Calculated properties

B1 Co3 P2 Ti3 in P6̄2m by DFT-r2SCAN → largest atomic magnetic moment 1.00 μB, volume magnetization μ0M 0.00 T, abs(P(EF)) 0.0 %, energy of the lowest non-ferromagnetic order relative to the ferromagnetic state -54 meV per magnetic atom
Ba1 Cd2 P2 in P3̄m1 by DFT-HSE06 → calculated band-gap energy 1.54 eV; vs expt.: band gap 1.46 eV (powder, photoluminescence)
GaP containing 10^18.3 Mg atoms/cm³, grown at 900 °C and anion richness 0.6 (0 = anion-poor, 1 = anion-rich) by r2SCAN → log10 of the hole concentration in cm⁻³ 18.20, thermal ionisation energy of the acceptor 0.0392 eV, thermodynamic supersaturation -0.306 eV
C4 Ti1 V3 in Pm3̄m by DFT-r2SCAN → magnetic moment per atom 0.00 μ_B/atom
Na2 Pt1 Te2 in Cmc2₁, gap: own, wavelength: 2000, thickness: 500 by DFT-r2SCAN → calculated offset of the absorption edge above Eg 0.57 eV, calculated EP at the smallest direct gap 0.47 eV, polarization-dependent absorption edge shift 0.06 eV, α(2000 nm) 0.00 per μm, theoretical maximum solar cell efficiency for a film 500 nm thick 16.7 %
K1 Sb1 Se2 in C2/c by r2SCAN+rVV10 (remark: without LO-TO splitting) → highest Γ-point phonon frequency 219 cm-1
NaBSe2 in C2/m by DFT-HSE06 → calculated smallest direct gap 3.22 eV
Ba1 Co1 Mn1 S4 in I4̄ by DFT-r2SCAN → density ρ 4.04 g cm⁻³, atomization energy per atom 4.25 eV atom⁻¹